Measured properties

In the laboratory, MnCr2O4 (spinel, Fd-3m, Z = 8) shows a unit-cell volume of 600.4 Å³.
In the laboratory, RbPrS2 (R-3m, hexagonal axes, Z = 3, 293 K, diffraction) shows a unit-cell volume of 353.3 Å³.
According to lab measurements, Th2N2Sb ((Na,Bi)2O2Cl type, I4/mmm, 10 atoms per cell) has a unit-cell volume of 222.5 Å³.
According to lab measurements, Ni2MgIn (Cu2MnAl type, Fm-3m, Z = 4) has a unit-cell volume of 234.5 Å³.
According to lab measurements, Gd (A3, P63/mmc, 2 atoms per cell) has a unit-cell volume of 66.55 Å³.
In the laboratory, ThSO (P4/nmm, 6 atoms per cell, diffraction) shows a unit-cell volume of 105.9 Å³.
In the laboratory, EuCl2 (Pnma, Z = 4, X-ray diffraction) shows a unit-cell volume of 301.8 Å³.
According to lab measurements, YbZn2Sb2 (trigonal CaAl2Si2 type, P-3m1, 5 atoms per cell, 173 K, single crystal x-ray diffraction) has a unit-cell volume of 126.2 Å³.
In the laboratory, NaAgF4 (KBrF4 type, I4/mcm, 24 atoms per cell, X-ray powder diffraction) shows a unit-cell volume of 324.1 Å³.
According to lab measurements, Li2Si2O5 (Ccc2, Z = 4, Weissenberg and precession X-ray photographs) has a unit-cell volume of 408.6 Å³.
According to lab measurements, KCl (Fm-3m, 8 atoms per cell, 298 K) has a unit-cell volume of 249.1 Å³.
According to lab measurements, Er5Sb3 (Pnma, Z = 4, diffraction) has a unit-cell volume of 853.1 Å³.
According to lab measurements, PbC8N6 (P31m, 45 atoms per cell, diffraction) has a unit-cell volume of 708.6 Å³.
In the laboratory, CuAs2O4 (trippkeite, P42/mbc, Z = 4, single crystal, X-ray diffraction) shows a unit-cell volume of 411 Å³.
In the laboratory, Na2MnH4S2O10 (P21/c, 38 atoms per cell, diffraction) shows a unit-cell volume of 399.9 Å³.
In the laboratory, MoC (η, hexagonal, P63/mmc, 12 atoms per cell) shows a unit-cell volume of 114.3 Å³.